Simulation summary

At the r2SCAN+rVV10 level, Ca3TeSe2 (P-3m1) (at 600 K) shows a frequency at 50% cumulative lattice thermal conductivity for 100 nm grains of 75 cm-1 and a frequency at 90% cumulative lattice thermal conductivity for 100 nm grains of 136 cm-1.

According to r²SCAN, α-TiY2O5 has an αa (300 K) of 7.5 ppm/K, a thermal expansion coefficient along the b axis at 300 K of 10.5 ppm/K and a linear thermal expansion coefficient along the c axis at 300 K of 4.0 ppm/K.

At the PET-OMat-S (machine-learned potential) level, KNa3Te2 (P-4m2) (remark: without LO-TO splitting) shows a maximum zone-center phonon frequency (no LO-TO splitting) of 177 cm-1.

According to r²SCAN, CuRhBa2 (#38) has an interband part of Im ε(ω) at a photon energy of 3 eV of 10 and an interband part of Im ε(ω) at a photon energy of 5 eV of 3.6.

At the LDA level, Si replacing Sb (Si_Sb) in NaCsSb (#139) (1 of 10 replaced) shows a calculated gap between the highest occupied and lowest unoccupied levels of 0.000 eV.

According to HSE06, a (110)-oriented surface of Al2TeS2 (#109) (top layer S, then Al, from the bulk band edges) has a conduction band minimum below the vacuum level of 2.50 eV.

At the vdW-DF2 level, C14H9I (#62) (P = 1.5 GPa) shows an atomic volume of 10.8 Å^3/atom. When C14H9I (Pnma) at ambient pressure is measured, the volume is 11.48 Å³/atom (293 K, diffraction).

At the r2SCAN with HSE06 band edges level, YSi on GaAs(001) (remark: this method failed a lab check: a barrier's change between two contacts on one III–V crystal; this method failed a lab check: a barrier's change between two nitrides or other such compounds on Si or Ge) shows an electron injection barrier of 0.326 eV and a hole injection barrier of 0.900 eV.